DFT results

At the DFT-r2SCAN level, Ga3P2As [Imm2, orthorhombic] shows a lowest optical-branch frequency at the BZ center (negative for an imaginary mode) of 92.92 cm⁻¹, a direction-averaged CLTE at 300 K of 5.440 ×10⁻⁶ K⁻¹, a heat-capacity-weighted average of the mode Grüneisen parameters at 300 K of 0.773, a constant-pressure heat capacity at 300 K of 133.74 J/(mol K) and an entropy at 298.15 K of 165.78 J/(mol K). At the PET-OMAD-S (machine-learned potential) level, Ni2CaP2 [I4/mmm, tetragonal] shows a lowest optical-branch frequency at the BZ center (negative for an imaginary mode) of 126.2 cm⁻¹, a direction-averaged CLTE at 300 K of 13.10 ×10⁻⁶ K⁻¹, a heat-capacity-weighted average of the mode Grüneisen parameters at 300 K of 1.815, a constant-pressure heat capacity at 300 K of 113.90 J/(mol K) and an entropy at 298.15 K of 130.70 J/(mol K). According to PET-OMAD-S (machine-learned potential), cubic barium fluoride (BaF2) (initially fluorite-type) has a lowest optical-branch frequency at the BZ center (negative for an imaginary mode) of 174.6 cm⁻¹, a direction-averaged CLTE at 300 K of 20.75 ×10⁻⁶ K⁻¹, a heat-capacity-weighted average of the mode Grüneisen parameters at 300 K of 1.915, a constant-pressure heat capacity at 300 K of 72.57 J/(mol K) and an entropy at 298.15 K of 98.94 J/(mol K). In the lab, it shows a Grüneisen parameter of 1.8 (298 K), a heat capacity of 71.1 J/(mol K) (300.7 K) and a standard entropy of 96.4 J/(mol K) (298 K). According to DFT-r2SCAN, Sn2CdMgP4 [I-4, tetragonal] has a lowest optical-branch frequency at the BZ center (negative for an imaginary mode) of 72.79 cm⁻¹, a direction-averaged CLTE at 300 K of 4.626 ×10⁻⁶ K⁻¹, a heat-capacity-weighted average of the mode Grüneisen parameters at 300 K of 0.606, a constant-pressure heat capacity at 300 K of 179.36 J/(mol K) and an entropy at 298.15 K of 239.92 J/(mol K). According to DFT-PBEsol, AlGaInSb3 [Cm, monoclinic] has a lowest optical-branch frequency at the BZ center (negative for an imaginary mode) of 44.66 cm⁻¹, a direction-averaged CLTE at 300 K of 4.533 ×10⁻⁶ K⁻¹, a heat-capacity-weighted average of the mode Grüneisen parameters at 300 K of 0.524, a constant-pressure heat capacity at 300 K of 141.84 J/(mol K) and an entropy at 298.15 K of 235.38 J/(mol K). At the DFT-PBEsol level, SnSi4 [C2/m, monoclinic] shows a lowest optical-branch frequency at the BZ center (negative for an imaginary mode) of 60.89 cm⁻¹, a direction-averaged CLTE at 300 K of 2.455 ×10⁻⁶ K⁻¹, a heat-capacity-weighted average of the mode Grüneisen parameters at 300 K of 0.376, a constant-pressure heat capacity at 300 K of 105.10 J/(mol K) and an entropy at 298.15 K of 123.40 J/(mol K). At the DFT-r2SCAN level, double perovskite MgBa2TeO6 shows a lowest optical-branch frequency at the BZ center (negative for an imaginary mode) of 128.4 cm⁻¹, a direction-averaged CLTE at 300 K of 10.81 ×10⁻⁶ K⁻¹, a heat-capacity-weighted average of the mode Grüneisen parameters at 300 K of 1.693, a constant-pressure heat capacity at 300 K of 201.6 J/(mol K) and an entropy at 298.15 K of 210.9 J/(mol K). According to PET-OMAD-S (machine-learned potential), Sc6Mg2O [Fm-3m, cubic] has a lowest optical-branch frequency at the BZ center (negative for an imaginary mode) of 81.70 cm⁻¹, a direction-averaged CLTE at 300 K of 11.01 ×10⁻⁶ K⁻¹, a heat-capacity-weighted average of the mode Grüneisen parameters at 300 K of 1.095, a constant-pressure heat capacity at 300 K of 206.91 J/(mol K) and an entropy at 298.15 K of 249.12 J/(mol K). According to PET-OMAD-S (machine-learned potential), Nb [Fd-3m] has a lowest optical-branch frequency at the BZ center (negative for an imaginary mode) of 110.4 cm⁻¹, a direction-averaged CLTE at 300 K of 7.208 ×10⁻⁶ K⁻¹, a heat-capacity-weighted average of the mode Grüneisen parameters at 300 K of 1.578, a constant-pressure heat capacity at 300 K of 24.18 J/(mol K) and an entropy at 298.15 K of 37.92 J/(mol K). When Nb (A2 (bcc), Im-3m) is measured, the standard entropy is 36.55 J/(mol K) (298 K). When Nb (Im-3m) is measured, the Grüneisen parameter is 1.59 (298 K, ultrasonic bulk modulus with handbook expansion and heat capacity). When Nb (bcc, Im-3m) is measured, the heat capacity is 24.6 J/(mol K) (298.15 K). When Nb (phase not stated) is measured, the linear thermal expansion coefficient is 7.1 10⁻⁶/K (mean, mostly over 0-100 C). According to DFT-PBEsol, PdZrBa2O6 [Fm-3m, cubic] has a lowest optical-branch frequency at the BZ center (negative for an imaginary mode) of 117.2 cm⁻¹, a direction-averaged CLTE at 300 K of 8.055 ×10⁻⁶ K⁻¹, a heat-capacity-weighted average of the mode Grüneisen parameters at 300 K of 1.618, a constant-pressure heat capacity at 300 K of 205.1 J/(mol K), an entropy at 298.15 K of 227.0 J/(mol K) and a ne − no of 0.000. According to DFT-PBEsol, Ba5SSe4 [Immm] has a lowest optical-branch frequency at the BZ center (negative for an imaginary mode) of 49.39 cm⁻¹, a direction-averaged CLTE at 300 K of 13.36 ×10⁻⁶ K⁻¹, a heat-capacity-weighted average of the mode Grüneisen parameters at 300 K of 1.421, a constant-pressure heat capacity at 300 K of 248.1 J/(mol K) and an entropy at 298.15 K of 447.4 J/(mol K). According to DFT-PBEsol, pyrite-type platinum diphosphide (PtP2) [Pa-3, cubic] has a lowest optical-branch frequency at the BZ center (negative for an imaginary mode) of 126.4 cm⁻¹, a direction-averaged CLTE at 300 K of 4.941 ×10⁻⁶ K⁻¹, a heat-capacity-weighted average of the mode Grüneisen parameters at 300 K of 1.310, a constant-pressure heat capacity at 300 K of 62.31 J/(mol K) and an entropy at 298.15 K of 63.18 J/(mol K). At the PET-OMAD-S (machine-learned potential) level, HfSe [P-6m2, hexagonal] shows a lowest optical-branch frequency at the BZ center (negative for an imaginary mode) of 223.0 cm⁻¹, a direction-averaged CLTE at 300 K of 8.175 ×10⁻⁶ K⁻¹, a heat-capacity-weighted average of the mode Grüneisen parameters at 300 K of 1.597, a constant-pressure heat capacity at 300 K of 47.72 J/(mol K) and an entropy at 298.15 K of 66.32 J/(mol K). At the DFT-PBEsol level, La2AsTe [P4/mmm] shows a lowest optical-branch frequency at the BZ center (negative for an imaginary mode) of 63.09 cm⁻¹, a direction-averaged CLTE at 300 K of 10.83 ×10⁻⁶ K⁻¹, an α⊥c(300 K) of 10.77 ×10⁻⁶ K⁻¹, a CTE ∥ c at 300 K of 10.94 ×10⁻⁶ K⁻¹, a heat-capacity-weighted average of the mode Grüneisen parameters at 300 K of 1.649 and a constant-pressure heat capacity at 300 K of 99.80 J/(mol K). At the DFT-r2SCAN level, TaTiBa2O6 [P4/mmm, tetragonal] shows a lowest optical-branch frequency at the BZ center (negative for an imaginary mode) of 102.6 cm⁻¹, a direction-averaged CLTE at 300 K of 7.832 ×10⁻⁶ K⁻¹, a heat-capacity-weighted average of the mode Grüneisen parameters at 300 K of 1.665, a constant-pressure heat capacity at 300 K of 207.3 J/(mol K) and an entropy at 298.15 K of 219.4 J/(mol K). According to DFT-PBEsol, hexagonal close-packed elemental silver (Ag) has a lowest optical-branch frequency at the BZ center (negative for an imaginary mode) of 72.94 cm⁻¹, a direction-averaged CLTE at 300 K of 17.10 ×10⁻⁶ K⁻¹, an α⊥c(300 K) of 17.74 ×10⁻⁶ K⁻¹, a CTE ∥ c at 300 K of 15.84 ×10⁻⁶ K⁻¹, a heat-capacity-weighted average of the mode Grüneisen parameters at 300 K of 2.468 and a constant-pressure heat capacity at 300 K of 25.39 J/(mol K). Experiment gives Ag (Fm-3m) a linear thermal expansion coefficient of 19.3 10⁻⁶/K (273 to 373 K) and a Grüneisen parameter of 2.38. Experiment gives Ag (fcc (A1), Fm-3m) a linear thermal expansion coefficient of 19.7 10⁻⁶/K (273 to 373 K). Experiment gives Ag (fcc, Fm-3m) a linear thermal expansion coefficient of 19.7 10⁻⁶/K (293 to 313 K) and a heat capacity of 25.3 J/(mol K) (298 K).